{"formula": "Mn3.1Ge0.9 (I4/mmm, for Mn, 295 K)", "source": "experimental", "ordered moment [μB]": 3.4}